Computed values

| Compound | Symmetry | Case | lab value | Method | Result |
|---|---|---|---|---|---|
| GeSi3 | Pna21 | - | - | HSE06 | phonon thermal conductivity in the direction of highest conductivity at room temperature from HSE06 Boltzmann transport calculations 68.55 W/(m K) |
| NbFeSb | F-43m | temperature: 300 | thermal conductivity = 17 W/(m K) (polycrystal, 295 K) | HSE06 | phonon thermal conductivity in the direction of highest conductivity at room temperature from HSE06 Boltzmann transport calculations 33.18 W/(m K); directionally averaged lattice thermal conductivity κ<sub>L</sub> of the isotopically pure crystal at room temperature from the HSE06 phonon BTE 33.54 W/(m K); relative contribution of four-phonon processes to the scattering of heat-carrying modes at room temperature, from the Boltzmann transport equation with HSE06 3.2 %; MFP below which phonons contribute 50% of κ<sub>lat</sub> at room temperature (HSE06, BTE) 55.6 nm; 300 K lattice thermal conductivity (LTC) along a from the Peierls–Boltzmann equation using HSE06 33.18 W/(m K); κ<sub>lat</sub> along the b axis at room temperature from the phonon Boltzmann equation in HSE06 33.18 W/(m K) |